DFT results

## monoclinic Sn2Au3Pd2 in #12
PBEsol results
lowest optical phonon at the zone centre (negative if imaginary): 33.02 cm⁻¹

## rhombohedral B2NSb in #160
r²SCAN results
lowest optical phonon at the zone centre (negative if imaginary): -245.3 cm⁻¹

## trigonal GaSrSiH in #156, +2.4% (10-10) biaxial strain
PBEsol results
lowest optical phonon at the zone centre (negative if imaginary): 119.3 cm⁻¹

## tetragonal FeMn2Ti3 in #123
PBEsol results
lowest optical phonon at the zone centre (negative if imaginary): 112.1 cm⁻¹

## orthorhombic Al2La2Sr in #65
PET-MAD-S 1.6 (machine-learned potential) results
lowest optical phonon at the zone centre (negative if imaginary): 61.83 cm⁻¹

## tetragonal IrPtLaP2 in #119
HSE06 results
lowest optical phonon at the zone centre (negative if imaginary): 69.17 cm⁻¹

## orthorhombic InMg3Ni2Rh2 in #69, under biaxial strain of +3% in the (100) plane, other dimensions fixed
PET-MAD-S 1.6 (machine-learned potential) results
lowest optical phonon at the zone centre (negative if imaginary): 52.86 cm⁻¹

## tetragonal MoSbBi in #139, at a pressure of 1 GPa
rVV10 results
lowest optical phonon at the zone centre (negative if imaginary): 13.13 cm⁻¹

## trigonal Zn7CaO8 in #156
SevenNet-l3i5 (machine-learned potential) results
lowest optical phonon at the zone centre (negative if imaginary): 83.39 cm⁻¹

## tetragonal NiZrTi2 in #123
PET-OMat-S (machine-learned potential) results
lowest optical phonon at the zone centre (negative if imaginary): 126.8 cm⁻¹

## tetragonal TiWGeSi3 in #123
PET-OMAD-S (machine-learned potential) results
lowest optical phonon at the zone centre (negative if imaginary): 74.12 cm⁻¹

## TiNiCuAl in F-43m, at 8 GPa
EAM (force field) results
lowest optical phonon at the zone centre (negative if imaginary): 187.9 cm⁻¹

## monoclinic Pb2SrO2I2 in #12
rVV10 results
lowest optical phonon at the zone centre (negative if imaginary): 40.34 cm⁻¹

## rhombohedral LaAlO3 in R-3c, -3% biaxial strain in the (0001) plane
r2SCAN+D3(BJ)-ATM results
lowest optical phonon at the zone centre (negative if imaginary): -91.79 cm⁻¹
mean electronic relative permittivity: 4.456
long-wavelength refractive index (mean over directions): 2.111
birefringence (extraordinary less ordinary index): -0.001
measured: unstrained LaAlO3 (R-3c): refractive index 2 (at 1240 nm, spectroscopic ellipsometry); unstrained LaAlO3 (perovskite, R-3c): electronic permittivity 4.51 (single crystal, FTIR reflectivity with factorized TO-LO fit)

## orthorhombic AlInSc4N6 in #38
PBEsol results
lowest optical phonon at the zone centre (negative if imaginary): -85.92 cm⁻¹

## tetragonal Nb3HfP2 in #107
PET-OMAD-S (machine-learned potential) results
lowest optical phonon at the zone centre (negative if imaginary): 95.85 cm⁻¹